Experimental results

[experimental] Pr4PClO8 (Pmn21, 28 atoms per cell, 293 K, diffraction): cell volume = 445.7 Å³
[experimental] YRh3B (Pm-3m, 5 atoms per cell, polycrystal, powder X-ray diffraction): cell volume = 72.17 Å³
[experimental] C12H12Cl4N2O2Pu (P-1, Z = 1, 100 K, diffraction): cell volume = 408.6 Å³
[experimental] FeOOH (akaganeite, β, I4/m, Z = 8): cell volume = 332 Å³
[experimental] BaCuSeF (P4/nmm, 8 atoms per cell): cell volume = 163.9 Å³
[experimental] Na (fcc, Fm-3m, 4 atoms per cell, 78 K, induced by deformation at -253 C): cell volume = 153.1 Å³
[experimental] LaB6 (CaB6 type, Pm-3m, Z = 1): cell volume = 71.68 Å³
[experimental] CuSmP2 (SrZnBi2 type, I4/mmm, Z = 4, powder): cell volume = 286.4 Å³
[experimental] InN (zincblende, F-43m, Z = 4): cell volume = 122.8 Å³
[experimental] Sr3Ir2O7 (orthorhombic Ruddlesden-Popper n=2, Bbeb, Ccce, 48 atoms per cell, single crystal, 295 K, Bbeb setting, synchrotron single-crystal x-ray diffraction): cell volume = 634.3 Å³
[experimental] Dy (hexagonal, P63/mmc, 2 atoms per cell): cell volume = 63.06 Å³
[experimental] PtAs2 (sperrylite, Pa-3, Z = 4, X-ray diffraction): cell volume = 216 Å³
[experimental] MgGa2 (P63/mmc, Z = 2, diffraction): cell volume = 114 Å³
[experimental] Ti2O3 (D5_1, R-3c, hexagonal axes, 30 atoms per cell): cell volume = 312.4 Å³
[experimental] C10H4Fe2O7S (P-1, Z = 2, 298 K, diffraction): cell volume = 677.2 Å³
[experimental] SnTe (Fm-3m, 8 atoms per cell, diffraction): cell volume = 251.6 Å³
[experimental] CrP3O9 (P21/c, Z = 4, diffraction): cell volume = 756.9 Å³
[experimental] SnNNd3 (cubic antiperovskite, Pm-3m, 5 atoms per cell): cell volume = 121.1 Å³
[experimental] CaB2C2 (I4/mcm, 20 atoms per cell, X-ray powder diffraction): cell volume = 214.1 Å³
[experimental] NdB6 (CaB6 type (D21), Pm-3m, 7 atoms per cell): cell volume = 69.43 Å³
[experimental] TiCu (P4/nmm, Z = 2, diffraction): cell volume = 56.87 Å³
[experimental] NiCr2O4 (body-centred tetragonal spinel, I41/amd, 28 atoms per cell, 300 K, powder XRD): cell volume = 287.3 Å³
[experimental] Na3Sb (P63/mmc, 8 atoms per cell, diffraction): cell volume = 235.8 Å³
[experimental] KZr2(PO4)3 (R-3c, Z = 6, single crystal, hexagonal axes, X-ray diffraction): cell volume = 1570 Å³
[experimental] (NH4)2SiF6 (cryptohalite, Fm-3m, Z = 4): cell volume = 591.6 Å³
[experimental] HfSiO4 (zircon, I41/amd, Z = 4): cell volume = 257.5 Å³
[experimental] CrC5SO7 (Pna21, 112 atoms per cell, diffraction): cell volume = 1783 Å³
[experimental] Br (Cmce, 8 atoms per cell, 5 K, diffraction): cell volume = 255.1 Å³
[experimental] DyMo2Al4 (YbMo2Al4 type, I4/mmm, 14 atoms per cell): cell volume = 241.7 Å³
[experimental] SrMn2V2O8 (tetragonal, SrNi2V2O8 type, I41cd, 104 atoms per cell, powder X-ray diffraction): cell volume = 1344 Å³
[experimental] Fe3SnN (Pm-3m, 5 atoms per cell): cell volume = 59.32 Å³
[experimental] Ti3AlC2 (312 MAX phase, P63/mmc, Z = 2): cell volume = 152.1 Å³